First-principles data

crystal, symmetry, system, experiment, functional, result
HgBa (321), No. 221, -, -, DFT-r2SCAN, E_surf 0.49 J m⁻²
Sr-hardystonite (ZnSr2Si2O7), -, P_Si, -, r2SCAN with HSE06 band edges, number of unpaired electrons (q = +1) 0.00; number of unpaired electrons (q = 0) 1; number of unpaired electrons (q = -1) 0.00
Ta2V4O9, P-3c1, -, -, DFT-r2SCAN, calculated density 7.23 g cm⁻³; signed distance to the hull of all other phases (positive above) 33 meV/atom; crystal binding energy relative to isolated atoms 6.66 eV/atom
ordered CaCd0.5Zn0.5ZrTiO6, No. 77, -, -, MS2, total magnetic moment per atom 0.00 μB/atom
SnYF7, No. 4, -, "volume = 14.43 Å³/atom (293 K, diffraction)", DFT-r2SCAN, V/N 14.9 Å³/atom
MgCaO2, No. 62, electrons in the conduction band, -, r2SCAN with spin–orbit coupling, Seebeck coefficient at 900 K and a carrier concentration of 1e+18 cm⁻³ -563 μV K⁻¹; Seebeck coefficient at 900 K and a carrier concentration of 1e+19 cm⁻³ -368 μV K⁻¹; Seebeck coefficient at 900 K and a carrier concentration of 1e+20 cm⁻³ -194 μV K⁻¹; Seebeck coefficient at 900 K and a carrier concentration of 1e+21 cm⁻³ -80 μV K⁻¹
TaRuPt2, P4/mmm, -, -, DFT-r2SCAN, asymmetry parameter of the electric field gradient at Ta 0.00; electric field gradient Vzz at Ru -3.18 ×10²¹ V/m²; asymmetry parameter of the electric field gradient at Ru 0.00
GaI2, C2/m, -, -, r2SCAN+rVV10 shifted to the HSE06 gap, "n (E ∥ b, λ = 589 nm) 2.25; refractive index n for 589 nm light polarised at 31° to the c axis 2.43; index of refraction at 40° to the a-axis for a wavelength of 589 nm 2.47"